Computed values

trigonal PbCaSeO6 [No. 149]; DFT (r2SCAN); calculated minimum direct band gap 2.228 eV
monoclinic Ca6LiNa2N3Te3 [No. 12]; DFT (PBEsol) (remark: doubtful: the gap is so narrow that the bands may be crossed or inverted); calculated minimum direct band gap 0.115 eV
tetragonal Y2Ba3O6 [No. 139]; hybrid DFT (HSE06); calculated minimum direct band gap 4.008 eV
rhombohedral Hf7Pb2O16 [No. 148]; DD-r²SCANH; calculated minimum direct band gap 5.460 eV
ZnIn2SnN4 [I-42m]; hybrid DFT (HSE06); calculated minimum direct band gap 0.849 eV
Sc2Te3 [Fddd], at 2 GPa; hybrid DFT (HSE06); calculated minimum direct band gap 0.438 eV
Th3P4-type Hf3N4, +1.5% uniaxial strain along [110]; HISS; calculated minimum direct band gap 2.413 eV; strain energy per atom 2.163 meV/atom; tension-positive uniaxial stress 4.074 GPa [measured: unstrained Hf3N4 (I-43d): band gap 1.8 eV (at an unstated temperature, by x-ray absorption and emission)]
MgCl2, 2D form, +0.5% biaxial strain in its plane; TASK (remark: doubtful: the result may have an error that comes from the set-up or the analysis); calculated minimum direct band gap 8.903 eV
orthorhombic Ca3GeO [No. 74]; TASK; calculated minimum direct band gap 0.902 eV [measured: band gap 0.8 eV (powder, diffuse reflectance)]
trigonal SnSi3 [No. 156], +1.5% biaxial strain in the (0001) plane; hybrid DFT (HSE06); calculated minimum direct band gap 0.506 eV
La4Ti3O12 [R-3], +2.25% biaxial strain in the (0001) plane, other dimensions held; DD-RSH-CAM; calculated minimum direct band gap 5.508 eV [measured: unstrained La4Ti3O12 (R-3): band gap 3.95 eV (powder, diffuse reflectance onset)]
HP3-SiS2, +1.6% biaxial strain in the (100) plane; hybrid DFT (HSE06); calculated minimum direct band gap 4.421 eV